Computed values

NaLiVBr$_{6}$ in C2, no. 5 by r2SCAN+U+rVV10 shifted to the HSE06 gap -> refractive index at long wavelengths 2.25, electronic permittivity 5.05, refractive index at 589 nm 2.40, birefringence at long wavelengths 0.077, birefringence at 589 nm 0.170, onset of direct absorption at 1 per μm 1.63 eV
molybdenum disilicide in P4/mmm, no. 123, keeping the FeSi$_{2}$ lattice by SevenNet-l3i5 (machine-learned potential) -> lowest optical phonon at the zone centre (negative if imaginary) 190.4 cm⁻¹
K$_{6}$ZnF$_{12}$ in R$\bar{3}$, no. 148 by r2SCAN -> net magnetic moment 0.21 μB/atom
Zr$_{3}$NbTi$_{4}$Ge$_{4}$ in Amm2, no. 38 by r2SCAN -> mean distance from Zr to its 5 nearest neighbours 2.774 Å
Rh(111) on La2SiO5(100) (X1 oxyorthosilicate structure) by r2SCAN+rVV10 with HSE06 band edges -> electron barrier 3.11 eV
SrCuW$_{2}$O$_{8}$ in P$\bar{1}$, no. 2 by r2SCAN+U -> volume 13.6 Å³/atom
ordered Hf$_{0.8}$Ti$_{0.2}$Zn in P4/mmm, no. 123 by r2SCAN -> plasma frequency 2.20 eV, rms Fermi velocity 3.66 ×10⁵ m/s, resistivity times mean free path 39.3 ×10⁻¹⁶ Ω m², lowest plasma frequency 2.09 eV, highest plasma frequency 2.26 eV, resistivity times mean free path along best axis 38.6 ×10⁻¹⁶ Ω m²
ordered Sr$_{0.5}$Ca$_{0.5}$Al$_{2}$O$_{4}$ in Imm2, no. 44 by r2SCAN -> largest Pockels coefficient 1.20 pm/V, largest n3r 5.70 pm/V, largest n3r over the permittivity along the field 0.54 pm/V
film of orthorhombic VB(010) on B3 AlSb(110) by r2SCAN+rVV10 -> shortest distance across 2.30 Å, interface dipole -0.690 eV
Ni$_{8}$Si in I4/mmm, no. 139 by r2SCAN+SOC -> magnetic anisotropy constant -0.52 MJ/m³, magnetic anisotropy energy -0.039 meV per magnetic atom, spin magnetisation 0.51 T
La$_{2}$PdAu$_{4}$Ga$_{3}$ in P$\bar{4}$m2, no. 115 by r2SCAN -> interband ε2 (3 eV) 8.3, interband ε2 (5 eV) 7.8
IrCu in R$\bar{3}$m, no. 166 by r2SCAN -> density 16.14 g/cm³, mean distance to the nearest neighbour 2.623 Å, lattice constant a 2.678 Å, lattice constant c 12.72 Å, mean distance from the Cu site to its 12 nearest neighbours 2.651 Å
Ti3Nb in I4/mmm by r2SCAN -> formation energy 0.09 eV/atom
WMoNiP3 in C2/m by r2SCAN -> volume 14.0 Å³/atom
SrNi$_{2}$Al$_{3}$ in Cmcm, no. 63 by r2SCAN -> elastic constant (C44) 75.0 GPa, elastic constant (C55) 59.5 GPa, elastic constant (C66) 40.3 GPa
La$_{2}$Ni$_{2}$Zn in Immm, no. 71 by PBEsol -> volume 19.5 Å³/atom
Co$_{5}$Ni$_{3}$ in Cmmm, no. 65 by r2SCAN -> interband ε2 (0.5 eV) 66, interband ε2 (0.75 eV) 46, interband ε2 (1 eV) 35, interband ε2 (1.25 eV) 28, interband ε2 (1.5 eV) 24, interband ε2 (2 eV) 20
SrTa$_{4}$O$_{11}$ in P6$_{3}$22, no. 182 by ωB97X -> calculated smallest direct gap 10.31 eV
Rb$_{4}$HfS$_{4}$ in I$\bar{4}$2m, no. 121, at 1 GPa by DSH -> calculated smallest direct gap 5.121 eV
AuInSn in C2/m, no. 12 by TM -> density of states within about 0.2 eV of the Fermi level 0.439 states/eV per atom
Rb$_{3}$AgF$_{4}$ in Pmn2$_{1}$, no. 31 by r2SCAN -> electron mass (along a) 0.57 m_e, electron mass (along c) 0.59 m_e, electron mass (along b) 0.59 m_e
TaTi$_{2}$O$_{6}$ in P$\bar{3}$1m, no. 162, 67% unlike-species pairs, P$\bar{3}$1m ordering by PBEsol+DMFT -> largest lasting moment of a d shell in the paramagnet 0.289 μB, largest instantaneous moment of a d shell 1.242 μB, mass enhancement of the quasiparticles 1.474
Ca$_{3}$La$_{2}$Pd$_{2}$ in C2/m, no. 12 by r2SCAN -> log moment slope with log volume 0.24, hydrostatic bulk modulus 29.1 GPa
Cs$_{2}$LiIrBr$_{6}$ in P$\bar{3}$m1, no. 164 by HSE06 -> calculated smallest direct gap 3.235 eV
ordered K$_{0.5}$Na$_{0.5}$SrCl$_{3}$ in R3, no. 146, +0.75% axial strain in the [11$\bar{2}$0] direction by HSE06 -> lattice constant a 7.449 Å, lattice constant c 19.69 Å, density 2.357 g/cm³, mean distance to the nearest neighbour 2.896 Å, shortest distance from Sr to its first shell of neighbours 2.868 Å, longest distance from Sr to its first shell of neighbours 2.939 Å
Rb$_{3}$Y$_{2}$PuSe$_{6}$ in C2/m, no. 12 by r2SCAN+rVV10 -> calculated band gap 0.99 eV
HfFeGa5 in P4/mmm, -3.6% uniaxial strain along [100] by HSE06 -> lowest optical phonon at the zone centre (negative if imaginary) 97.97 cm⁻¹
scheelite-type barium molybdate, mobile holes (h⁺) by HSE06+SOC -> highest power factor over relaxation time (300 K) 20 ×10¹⁰ W/(m K² s), highest power factor over relaxation time (600 K) 25 ×10¹⁰ W/(m K² s), highest power factor over relaxation time (900 K) 25 ×10¹⁰ W/(m K² s)
Mn$_{3}$CrO$_{6}$ in R$\bar{3}$, no. 148 by HSE06 -> calculated least direct gap 2.10 eV
Ba2NiRh2 in Immm by r2SCAN -> net magnetic moment 0.00 μB/atom
La3Pt4Ga4 in Immm, (001) surface, ending in La over 2 Ga by r2SCAN -> work function 2.89 eV
yttrium oxide in P2$_{1}$/m, no. 11 by r2SCAN -> shear modulus 51.4 GPa, Young's modulus 138 GPa, Poisson ratio 0.35, density 5.47 g/cm³, hydrostatic bulk modulus 150 GPa, universal anisotropy index 4.3; vs measured: Y2O3 (C-type cubic bixbyite, Ia-3): bulk modulus 147 GPa (powder, high-pressure XRD); Y2O3 (Ia-3): shear modulus 65 GPa, Young's modulus 170 GPa (ceramic), Poisson's ratio 0.295 (293 K); Y2O3 (cubic, Mn2O3 type, Ia-3): density 5.01 g/cm³ (X-ray cell dimensions)